Calculated properties

r²SCAN predicts that SrCO3 (space group P6_3/mmc) has a mean atomic volume of 17.2 Å³ per atom. Measurements on SrCO3 (Pnma) find a volume of 12.84 Å³/atom (diffraction). r²SCAN predicts that Co2Ni2Pt7 (space group P-1) has a mean atomic volume of 13.9 Å³ per atom. GGA-PBEsol predicts that In3N2P (space group P3m1) has a mean atomic volume of 18.4 Å³ per atom. MACE-MPA-0 (machine-learned potential) gives Hf2ZrPtS8 (space group C2/m) a mean atomic volume of 22.5 Å³ per atom. HSE predicts that hexagonal La2O3 (space group P-3m1) has a mean atomic volume of 16.3 Å³ per atom. When La2O3 (Ia-3) is measured, the volume is 18.62 Å³/atom (diffraction). GGA-PBEsol gives Co2PtPd (space group P4/mmm) (-0.5% strain applied along the [001] axis) a mean atomic volume of 12.8 Å³ per atom. GGA-PBEsol predicts that WGe2 (space group I4/mmm) (+0.5% strain applied along the [110] axis) has a mean atomic volume of 15.0 Å³ per atom. r²SCAN gives Cu2TlSe2 (space group I4/mmm) a mean atomic volume of 21.3 Å³ per atom. r²SCAN+rVV10 predicts that NaY2Te3 (space group Immm) has a mean atomic volume of 29.7 Å³ per atom. r²SCAN predicts that Pd2OCl2 (space group I4_1/amd) has a mean atomic volume of 20.0 Å³ per atom. SevenNet-l3i5 (machine-learned potential) gives V3B4 (space group Immm) a mean atomic volume of 8.6 Å³ per atom. In the lab, it shows a volume of 8.52 Å³/atom (diffraction). r²SCAN gives LaBrClI (space group Pm) ((1,1) superlattice) a mean atomic volume of 32.4 Å³ per atom. r²SCAN predicts that MgCN2 (space group R-3m) (under 4 GPa pressure) has a mean atomic volume of 10.4 Å³ per atom. vdW-DF gives MgTiAgIn (space group P4mm) a mean atomic volume of 20.2 Å³ per atom. GGA-PBEsol predicts that Fe (space group P6/mmm) has a mean atomic volume of 10.0 Å³ per atom. As measured, Fe (Im-3m) has a volume of 11.78 Å³/atom (diffraction). r²SCAN+rVV10 gives Ba2Au2SnSbGe4 (space group Amm2) a mean atomic volume of 24.6 Å³ per atom. r²SCAN gives NiFe2Se4 (space group C2/m) a mean atomic volume of 18.3 Å³ per atom. r²SCAN gives Sc6GaAs2S3 (space group C2/m) a mean atomic volume of 19.2 Å³ per atom. r²SCAN+rVV10 predicts that Ag2SiTe3 (space group Cmc2_1) has a mean atomic volume of 29.9 Å³ per atom. r²SCAN+U gives CuTi2O5 (space group C2/c) a mean atomic volume of 10.6 Å³ per atom. r²SCAN predicts that Li3UO4 (space group I4/mmm) has a mean atomic volume of 10.4 Å³ per atom. r²SCAN+rVV10 predicts that SiTe (space group R-3m) has a mean atomic volume of 25.8 Å³ per atom. r²SCAN predicts that Tl2SnTe (space group I-42d) has a mean atomic volume of 39.3 Å³ per atom. r²SCAN predicts that YSc2Zn9 (space group R-3m) has a mean atomic volume of 16.5 Å³ per atom.